Computed values

## TcNi7 in Fm-3m, cubic, (110)-oriented surface
r²SCAN results
surface formation energy: 2.5 J m⁻²

## Sc6AsN5 in P31m, trigonal
HSE results
computed band gap E_g: 2.8 eV

## Cs3YU2Te6 in C2/m
r2SCAN+rVV10 results
V_zz(Y): 0.173 ×10²¹ V/m²
asymmetry parameter of the electric field gradient at Y: 0.61

## hcp Pb in P63/mmc, hexagonal
HSE results
computed band gap E_g: 0.0 eV
expt.: Pb (Fm-3m): band gap 0 eV (a metal, no gap)

## TmRhB4 in Pbam, orthorhombic
r²SCAN results
remark: metallic, and in good metals electrons carry most of the heat
bulk-to-shear modulus ratio: 1.43
longitudinal sound velocity: 7.09 km s⁻¹
S-wave velocity V_S: 4.27 km s⁻¹
Debye sound velocity v_D: 4.72 km s⁻¹
Debye temperature θ_D: 653 K
minimum phonon thermal conductivity: 1.9 W/mK

## YPd5S in P4/mmm, tetragonal
r²SCAN results
optical reflectivity R at 450 nm: 44 %
optical reflectivity R at 550 nm: 49 %
optical reflectivity R at 633 nm: 53 %
optical reflectivity R at 650 nm: 53 %

## Rb3Tl2Br9 in P-3m1, trigonal
r2SCAN+rVV10 shifted to the HSE06 gap results
long-wavelength refractive index: 2.16
high-frequency dielectric constant: 4.65
index of refraction at 589 nm: 2.13
long-wavelength Δn: 0.023
birefringence value (Δn) at λ = 589 nm: 0.047
photon energy at which the direct absorption coefficient reaches 1 μm⁻¹: 1.15 eV

## KNa2BO3 in Pmmn, orthorhombic, point defect F(O), site 2b at 0.25 0.75 0.96, in the growth that favours it most
r2SCAN with HSE06 band edges results
defect formation energy of the +1 charge state for E_F at the valence band edge: -1.57 eV
defect formation energy of the 0 charge state for E_F at the valence band edge: 2.38 eV
defect formation energy of the -1 charge state for E_F at the valence band edge: 6.84 eV

## Y2CrO6 in I-42m
r²SCAN results
V_zz(Y): -10.6 ×10²¹ V/m²
asymmetry parameter of the electric field gradient at Y: 0.18
V_zz(Cr): -1.44 ×10²¹ V/m²
asymmetry parameter of the electric field gradient at Cr: 0.00
magnitude of the Cr quadrupole coupling constant: 5.24 MHz
highest pure quadrupole resonance frequency of chromium: 2.62 MHz

## Ba2SnS4 in Ama2
r2SCAN+rVV10 results
remark: without LO-TO splitting
top zone-centre optical mode: 351 cm^-1

## GaSbO4 in I41md, tetragonal, temperature: 300, bands: hse06, carriers: electrons, doping: 19
AMSET (r2SCAN's bands fitted to HSE06's, with spin-orbit coupling) results
AMSET-calculated electron mobility μ_e at 300 K: 276 cm²/(V s)
electron drift mobility along the second-best axis at T = 300 K from AMSET: 258 cm²/(V s)
Fröhlich scattering fraction for electrons in the impurity-free crystal at 300 K: 94 %
Fröhlich scattering rate for electrons in the pristine material at 300 K: 22.3 per ps
electron drift mobility μ computed using AMSET at a carrier density of 10¹⁹ cm⁻³ and 300 K: 171 cm²/(V s)
σ (AMSET, n_e = 10¹⁹ cm⁻³, T = 300 K): 273 S/cm

## Sr3B6O11F2 in P21, interstitial F, in the growth that favours it most
r2SCAN with HSE06 band edges results
defect formation energy of the 0 charge state for E_F at the valence band edge: 2.97 eV
defect formation energy of the -1 charge state for E_F at the valence band edge: 4.00 eV